Task: give the experimental result for KDyH2C2SO9 (P21/c, 64 atoms per cell, 173 K, diffraction).
Answer: unit-cell volume 758.2 Å³

Task: give the experimental result for LiMn2O4 (spinel, Fd-3m, Z = 8, powder, main phase of nominal Li1.04Mn2O4 sample, XRD Rietveld refinement).
Answer: unit-cell volume 558.9 Å³

Q: What unit-cell volume has been measured for Bi (A7 (arsenic type), R-3m, R-3m, hexagonal axes, 6 atoms per cell)?
A: 211.3 Å³.

Task: give the experimental result for CeRhC2 (P41, 16 atoms per cell, X-ray diffraction).
Answer: unit-cell volume 235 Å³

Task: give the experimental result for Eu4Au2O9 (Pbcn, 60 atoms per cell, diffraction).
Answer: unit-cell volume 836.2 Å³

Task: give the experimental result for BaPt4Ge12 (filled skutterudite, Im-3, 34 atoms per cell).
Answer: unit-cell volume 654.8 Å³

Task: give the experimental result for CsC3N3O (P21/c, 32 atoms per cell, 296 K, diffraction).
Answer: unit-cell volume 578.4 Å³

Task: give the experimental result for CdP2H12C4S4O4 (Pccn, Z = 4, 295 K, diffraction).
Answer: unit-cell volume 1405 Å³